## Rb3Bi5Cu2S10 in Pnnm
r2SCAN+rVV10 results
energy above hull: 1 meV/atom
cohesive energy: 3.43 eV/atom
density: 5.56 g/cm³
formation energy with spin-orbit coupling: -0.633 eV/atom

## Mg2Ni2AgZn5 in P4/mbm
r2SCAN results
mean Bader basin volume (Mg): 6.1 Å³
mean Bader basin volume (Ni): 17.1 Å³
mean Bader basin volume (Ag): 20.0 Å³
mean Bader basin volume (Zn): 16.2 Å³

## Sc3GaO in Cmcm
r2SCAN results
reflectance (450 nm): 43 %
reflectance (550 nm): 44 %
reflectance (633 nm): 44 %
reflectance (650 nm): 44 %

## C9H15NO7 in Cc
r2SCAN+rVV10 shifted to the HSE06 gap results
onset of direct absorption at 1 per μm: 6.59 eV
calculated onset above band gap: 0.09 eV
onset of direct absorption at 10 per μm: 7.47 eV
direct absorption at 589 nm: 0.00 per μm
efficiency of an ideal solar cell 0.5 μm thick by direct absorption: 0.0 %

## P-4m2 AlInP2(112) [zincblende (110)] on F-43m BeTe(110)
HSE06 results
remark: not checked against measurements
valence offset (film less substrate): -0.46 eV
conduction offset (film less substrate): -0.66 eV

## Co2FeGeO6 in R3
r2SCAN+U results
elastic constant (C11): 383 GPa
elastic constant (C12): 161 GPa
elastic constant (C13): 137 GPa
elastic constant (C33): 327 GPa
elastic constant (C44): 81.1 GPa
elastic constant (C14): 9.9 GPa

## KIn(TeO3)2 in Pnma
r2SCANh results
volume: 16 Å³/atom
lab value: volume 16.01 Å³/atom (298 K, diffraction)

## SrRh2Ga9 in P6/mmm
r2SCAN results
elastic constant (C11): 161 GPa
elastic constant (C12): 82.0 GPa
elastic constant (C13): 45.3 GPa
elastic constant (C33): 113 GPa
elastic constant (C44): 48.7 GPa

## MgGaSbS in R3m
LDA results
remark: doubtful
electron effective mass: 0.27 m_e

## Ag2CdP8 in P21/c
r2SCAN+rVV10 results
volume: 19 Å³/atom

## TiTaB in Cmcm
r2SCAN results
colour CIELAB (L*): 73
colour CIELAB (a*): 3
colour CIELAB (b*): -3
colour CIELAB (C*): 4

## strontium hexafluorogermanate in R-3
HSE06 results
lowest optical phonon at the zone centre (negative if imaginary): 36.76 cm⁻¹

## CsLaHgCl6 in P-31c
r2SCAN+rVV10 results
energy above hull: 107 meV/atom
cohesive energy: 3.52 eV/atom
density: 3.49 g/cm³
formation energy with spin-orbit coupling: -2.000 eV/atom

## PtN2Se2 in C2/m
r2SCAN+rVV10 shifted to the HSE06 gap results
calculated onset above band gap: 0.27 eV
onset of direct absorption at 10 per μm: 2.28 eV
direct absorption at 589 nm: 0.00 per μm
efficiency of an ideal solar cell 0.5 μm thick by direct absorption: 15.0 %

## Mg2Rh3Zn in Cmmm
r2SCAN results
elastic constant (C11): 249 GPa
elastic constant (C12): 75.6 GPa
elastic constant (C13): 111 GPa
elastic constant (C22): 251 GPa
elastic constant (C23): 115 GPa
elastic constant (C33): 212 GPa

## Sn2WMo2S10 in Cm
r2SCAN+D3(BJ) results
calculated smallest direct gap: 0.572 eV

## LaRu2Ge2N in Fmmm
vdW-DF2 results
calculated band gap: 0.0 eV

## Cc Cu2SiS3 (010) on a F-43m AlSb (110) substrate
r2SCAN+rVV10 results
work of separation: 0.66 J/m²
shortest distance across: 2.37 Å
interface dipole: 0.67 eV

## MoPt2-type WPt2, P = 12 GPa
HSE06 results
density of states within about 0.2 eV of the Fermi level: 0.421 states/eV per atom
mean Fermi velocity: 7.043 10⁵ m/s

## NiZn2Al in P63/mmc
PET-OMat-S (machine-learned potential) results
bulk modulus: 107 GPa

## δ-uranium trioxide
r2SCAN results
electron density of states mass: 14 m_e
effective density of conduction states at 300 K: 1.3e+21 per cm³
distance to the next conduction band: 0.08 eV
hole mass: 0.85 m_e
hole density of states mass: 1.8 m_e
effective density of valence states at 300 K: 6.2e+19 per cm³

## Sr3MoO6 in R-3
r2SCAN results
remark: without LO-TO splitting
highest zone-center phonon: 752 cm-1

## Cu2SiTe4 in I-42m
r2SCAN results
formation energy: -0.1 eV/atom

## alpha-tellurium dioxide, uniaxial strain ε = +1% along [001]
PBEsol results
energy relative to the unstrained cell: 0.445 meV/atom
uniaxial stress, positive in tension: 1.111 GPa

## HfSi2 (101) covered by Rh (111)
r2SCAN+rVV10 results
remark: this method failed its lab check
work of separation: 4.61 J/m²
work of adhesion (at most twice the metal's surface energy): 4.61 J/m²
contact angle: 43 degrees

## Cu3MnSe4 in I-42m
r2SCAN results
highest phonon frequency: 248 cm-1
mean phonon frequency: 144 cm-1
Debye temperature of the mean phonon frequency: 276 K
widest phonon gap: 30 cm-1
zero point energy: 26.8 meV/atom
isochoric specific heat at 298 K: 0.338 J/(g K)

## Zn2GeSiN4 in I-42m
r2SCAN results
elastic constant (C11): 297 GPa
elastic constant (C12): 174 GPa
elastic constant (C13): 150 GPa
elastic constant (C33): 311 GPa
elastic constant (C44): 146 GPa
elastic constant (C66): 183 GPa

## GeSiAsP in P3m1, at a temperature of 300 K
r2SCAN+rVV10 results
median speed (heat carriers along the worst direction): 1.4 km/s
median lifetime (heat carriers along the worst direction): 220 ps

## Al2CS in I-42d
PBEsol+D3 results
remark: without LO-TO splitting
highest zone-center phonon: 790 cm-1

## Y6ZnSe2S3 in C2/m
r2SCAN results
states at the Fermi level per eV per atom of its element (Y 4d): 0.53
states at the Fermi level per eV per atom of its element (Zn 3d): 0.018
states at the Fermi level per eV per atom of its element (Se 4p): 0.062
states at the Fermi level per eV per atom of its element (S 3p): 0.071

## Al4PAsSb2 (010) in Cm, 6.2 Å thick layer
HSEsol results
calculated band gap: 0.7 eV

## C6H8Cl8N4Pt in Pnnm
r2SCAN+rVV10 results
cohesive energy with spin-orbit coupling: 4.08 eV/atom